First-principles data

When Cu₅F₈ (C2/m, monoclinic) is calculated with r2SCAN+U, the E_f is -1.6 eV atom⁻¹.

We ran MACE-MPA-0 (machine-learned potential) on Ba₂Bi₂O₂Te₃ (C2/m, monoclinic) and found that its E_f is -1.5 eV atom⁻¹.

We ran r²SCAN on Sr₂YSnN₃ (P6₃mc, hexagonal) and found that its E_f is -0.9 eV atom⁻¹.

When SrMgCu (P6̄2m, hexagonal) is calculated with r²SCAN, the E_f is 0.0 eV atom⁻¹.

When Zr3S4Te2 (C2/m) is calculated with rVV10, the E_f is -1.4 eV atom⁻¹.

We ran vdW-DF3-opt2 on GaSe (P-6m2) and found that its E_f is -0.6 eV atom⁻¹. Measurements on GaSe (P-6m2) find a formation enthalpy of -159 kJ/mol (298 K).

When K2UMoO6 (I4/mmm) is calculated with r2SCAN+U, the E_f is -2.6 eV atom⁻¹.

We ran r²SCAN on KAlO2 (Fd-3m) and found that its E_f is -2.7 eV atom⁻¹. In experiments on KAlO2 (Pbca), the formation enthalpy is -1141 kJ/mol, or -2.956 eV/atom (298 K).

When NbPd₅Zn₄ (P4/mmm, tetragonal) is calculated with r²SCAN, the E_f is -0.5 eV atom⁻¹.

When La₂NiIr (P2₁/m, monoclinic) is calculated with r²SCAN, the E_f is -0.6 eV atom⁻¹.

When Mg₂In₆Ga (Immm, orthorhombic) is calculated with MACE-MPA-0 (machine-learned potential), the E_f is 0.0 eV atom⁻¹.

We ran HSE on Pb3SSe2 (C2/c) and found that its E_f is -0.6 eV atom⁻¹.

We ran r2SCAN+rVV10 on Ca8As5Cl (I-4) and found that its E_f is -1.6 eV atom⁻¹.

We ran r2SCAN+rVV10 on Ba6As2IBr3 (C2/m) and found that its E_f is -1.8 eV atom⁻¹.

We ran r2SCAN+U on MnIr₂O₄ (Fd3̄m, cubic) and found that its E_f is -1.0 eV atom⁻¹.

We ran r2SCAN+U on Ni₂MoO₆ (P3̄1m, trigonal) and found that its E_f is -1.3 eV atom⁻¹.

When MnPd (Pm3̄m, cubic) is calculated with PET-OMATPES (a learned potential that was trained on r2SCAN), at its own relaxed structure and not DFT's (remark: in space group P4/mmm), the E_f is -0.5 eV atom⁻¹.

We ran MS2 on rock-salt PbTe (Fm3̄m, cubic) and found that its E_f is -0.4 eV atom⁻¹. Experimentally, PbTe (Fm-3m) has a formation enthalpy of -0.3664 eV/atom.

We ran DFT-LDA on MoPt₃ (Pmmn, orthorhombic) (remark: doubtful: it includes the strain energy of another functional's geometry) and found that its E_f is -0.3 eV atom⁻¹.

When Cd₂AsSe₄F (Pbcn, orthorhombic) is calculated with r2SCAN+rVV10, the E_f is -0.7 eV atom⁻¹.

When Hf2NiAg (Fm-3m) is calculated with r²SCAN, the E_f is 0.0 eV atom⁻¹.

When Mo2C (R-3m) is calculated with PET-OMAD-S (machine-learned potential), the E_f is -0.1 eV atom⁻¹. When Mo2C (phase not stated) is measured, the formation enthalpy is -10.9 kcal/mol (298 K).

We ran r²SCAN on IrPd₂Zn₃Ga₃ (P6̄2m, hexagonal) and found that its E_f is -0.4 eV atom⁻¹.

When ScNb2Pd (P4/mmm) is calculated with r²SCAN, the E_f is -0.2 eV atom⁻¹.

When a 2D sheet of LaHCl₂ (R3m, rhombohedral) (layer count 1) is calculated with rVV10, the E_f is -2.0 eV atom⁻¹.

We ran GGA-PBEsol on Fr₂NaLiSe₂ (P4̄m2, tetragonal) and found that its E_f is -1.1 eV atom⁻¹.

We ran DFT-LDA on YScCu₂ (Fm3̄m, cubic) and found that its E_f is -0.2 eV atom⁻¹.

We ran WC on Heusler ZrCo₂Sn (Fm3̄m, cubic) and found that its E_f is -0.4 eV atom⁻¹.

We ran r²SCAN on Fr₃HBrCl (C2/m, monoclinic) and found that its E_f is -1.5 eV atom⁻¹.

When BaYTi₂O₆ (P4/mmm, tetragonal) is calculated with MACE-MPA-0 (machine-learned potential), the E_f is -3.2 eV atom⁻¹.

We ran vdW-DF-cx on tetragonal FeTe (P4/nmm) and found that its E_f is 0.0 eV atom⁻¹.

When Co₅Al₃ (Im3̄m, cubic) is calculated with OFR2, the E_f is -0.4 eV atom⁻¹.